Calculated properties

At the r²SCAN level, TiMoC$_{2}$ [R3m] shows a slope of ω(P) for the highest-energy phonon of 3.1 cm-1/GPa, a γ$_{i}$ of the highest-frequency mode of 1.29, a minimum mode Grüneisen parameter γ$_{min}$ (ω ≥ 50 cm-1) of 1.29 and a bulk modulus B of 308 GPa.
At the r2SCAN with spin–orbit coupling level, electrons in C10H16Ag2I4N4 [P-1] shows a thermoelectric power (TEP) at 900 K with doping of 1e+18 per cubic centimetre of -711 μV/K, a thermoelectric power (TEP) at 900 K with doping of 1e+19 per cubic centimetre of -513 μV/K, a thermoelectric power (TEP) at 900 K with doping of 1e+20 per cubic centimetre of -314 μV/K and a thermoelectric power (TEP) at 900 K with doping of 1e+21 per cubic centimetre of -116 μV/K.
According to r²SCAN, AuGe$_{2}$ [Pnnm] has a K$_{0}$ of 84 GPa.
At the HSE06+D3(BJ) level, C12H32N2S9 [C2] shows a theoretical lowest direct band-gap energy E$_{dir}$ of 3.211 eV.
According to a dielectric-dependent hybrid with spin–orbit coupling, the β-Ga$_{1.5}$In$_{0.5}$O$_{3}$–β-Ga$_{1.75}$In$_{0.25}$O$_{3}$ heterointerface, coherently strained to (010)-oriented β-Al$_{0.25}$In$_{0.5}$Ga$_{1.25}$O$_{3}$ (remark: this method failed a lab check: barrier for holes) has a barrier height for holes going from β-Ga1.5In0.5O3 to β-Ga1.75In0.25O3 of 0.042 eV.
According to DD-PBE0, Sn$_{2}$Ge$_{3}$Te$_{5}$ [Cm] has a theoretical maximum gap around the Fermi energy of 0.522 eV and a theoretical energy gap between occupied and unoccupied states of 0.522 eV.
At the r²SCAN level, Ca$_{2}$CoZnC [P4/mmm] shows an interband ε$_{2}$ at 0.5 eV of 32, an interband ε$_{2}$ at 0.75 eV of 25, an interband ε$_{2}$ at 1 eV of 23, an interband ε$_{2}$ at 1.25 eV of 20, an interband ε$_{2}$ at 1.5 eV of 12 and an interband ε$_{2}$ at 2 eV of 16.
At the r²SCAN level, RaIn$_{2}$F$_{8}$ [C2/m] shows a ⟨q$_{Bader}$⟩(Ra) of 1.79 e, a ⟨q$_{Bader}$⟩(In) of 2.23 e and a ⟨q$_{Bader}$⟩(F) of -0.78 e.
At the LDA level, Zr$_{8}$Cu$_{2}$AsP [P4/m] ((2+2) SL) (remark: doubtful: it includes the strain energy of another functional's geometry) shows a formation energy per atom of -0.55 eV atom⁻¹.
At the r2SCAN+rVV10 with HSE06 band edges level, F-43m GaSb(110) on P63/m Ba4Ta2O9(0001), fit 2 shows a barrier height for holes going from GaSb to Ba$_{4}$Ta$_{2}$O$_{9}$ of 1.94 eV and a barrier height for electrons going from Ba$_{4}$Ta$_{2}$O$_{9}$ to GaSb of -3.05 eV.
According to r²SCAN, BaIr$_{2}$O$_{6}$ [R3] has a calculated density of 7.37 g/cc, an energy relative to competing phases of 44 meV/atom, a cohesive energy (E$_{coh}$) of 5.09 eV atom⁻¹ and a DOS at E$_{F}$ of 0.29 per eV per atom.
At the r²SCAN level, LaCo2Al [P63/mmc] shows a local magnetic moment on La of -0.05 Bohr magnetons, a local magnetic moment on Co of 1.64 Bohr magnetons and a local magnetic moment on Al of -0.04 Bohr magnetons.
According to r2SCAN+rVV10, a-Al–La–Sr–O (26.5 at.% Al, 10.2 at.% La, 4.1 at.% Sr and 59.2 at.% O) (remark: a learned potential made the glass) has a harmonic heat capacity at 100 K of 0.206 J/(g K), a harmonic heat capacity at 150 K of 0.310 J/(g K), a harmonic heat capacity at 200 K of 0.396 J/(g K), a harmonic heat capacity at 250 K of 0.463 J/(g K), a harmonic heat capacity at 300 K of 0.515 J/(g K) and a harmonic heat capacity at 400 K of 0.585 J/(g K).
At the r²SCAN level, the (001) surface of MnTi2S6 [C2/m] shows a surface energy of 0.04 J m⁻².
At the r²SCAN level, AlTa$_{3}$(PO$_{4}$)$_{6}$ [R3] shows an electric field gradient V$_{zz}$ at Al of 0.063 ×10²¹ V/m², an electric field gradient asymmetry η at the aluminum nucleus of 0.00, a magnitude of the Al quadrupole coupling constant of 0.224 MHz and a highest zero-field quadrupole resonance frequency of the Al nuclei of 0.067 MHz.
At the PBEsol with spin–orbit coupling level, AuIn2 [Fm-3m] shows a resistivity ρ at 300 K of 8.6 uOhm cm. In experiments on AuIn2 (Fm-3m), the resistivity is 8 μΩ cm (295 K, quoted from Jan et al.).
At the r²SCAN level, Sc2Ni9Zn [P4/mmm] shows a local magnetic moment on Sc of -0.09 Bohr magnetons.
At the r²SCAN level, BaCaTe$_{2}$ [R3m] shows a lattice constant a of 4.657 Å, a length of lattice vector c of 24.29 Å, a calculated density of 4.724 g/cc and an avg. NN distance r$_{NN}$ of 3.296 Å.
According to r2SCAN+U, LuCu$_{6}$Ta$_{7}$O$_{22}$(1 1 $\bar{2}$) surface [C2] has a surface energy of 1.11 J m⁻².
According to r²SCAN, LaPtGaSi [Cmcm] has a real relative permittivity (n² − k²) at 633 nm of -1.7 and an imaginary part of the dielectric constant at a wavelength of 633 nm of 16.
According to r²SCAN, Y2Zn2Te [R-3m] has an average interband ε₂ between 800 and 2500 nm of 27.
According to r²SCAN, Ba$_{2}$ZnN$_{2}$(1 0 1) surface [I4/mmm] has a surface energy of 0.59 J m⁻².
At the r²SCAN level, Zr$_{2}$Ta$_{2}$C$_{3}$ [C2/m] shows a cell volume per atom of 13.7 Å^3/atom.
According to r2SCAN with spin–orbit coupling, PtAlTaO$_{6}$ [P4$_{2}$nm] has a 900 K thermoelectric power (TEP) without doping of -679 μV/K.